Values from experiment

By experiment, one obtains for Ba2MnGe2O7 (tetragonal, P-421m, 24 atoms per cell, ceramic) a unit cell volume of 401.4 Å³.

Measurements on AsPO4 (Pnma, Z = 4, diffraction) yield a unit cell volume of 305.1 Å³.

Measurements on Gd3Ga5O12 (garnet, Ia-3d, 160 atoms per cell, 1173 K) yield a unit cell volume of 1940 Å³.

Measurements on C10H9NO4 (P-1, Z = 2, 293 K, diffraction) yield a unit cell volume of 463.3 Å³.